Computed values

Task: estimate the DFT-r2SCAN result for yttrium palladium silicide (YPd2Si2) (P4/nmm).
Answer: mean atomic volume 17.1 Å³/atom

In experiments on CuSCN (Pbca), the volume is 16.53 Å³/atom (diffraction).
Q: What does r2SCAN+rVV10 give for β-CuSCN (P63mc)?
A: The mean atomic volume is 16.6 Å³/atom.

Q: What does PET-OMAD-S (machine-learned potential) give for the Zr-Ta-Cu compound ZrTaCu2 (P-6m2)?
A: The mean atomic volume is 15.8 Å³/atom.

Task: estimate the PBE+D3(BJ) result for calcium germanide (CaGe) (Cmcm).
Answer: mean atomic volume 24.1 Å³/atom

Q: What does DFT-r2SCAN give for calcium zirconium fluoride (CaZrF6) (Cmme)?
A: The mean atomic volume is 12.8 Å³/atom.

Task: estimate the DFT-r2SCAN result for barium zinc oxide (Ba3ZnO4) (R3m).
Answer: mean atomic volume 20.1 Å³/atom

Q: What does DFT-r2SCAN give for BaCdSn (C2/m)?
A: The mean atomic volume is 32.0 Å³/atom.

Task: estimate the DFT-r2SCAN result for the Ir-Ga compound IrGa3 (Pnma).
Answer: mean atomic volume 16.2 Å³/atom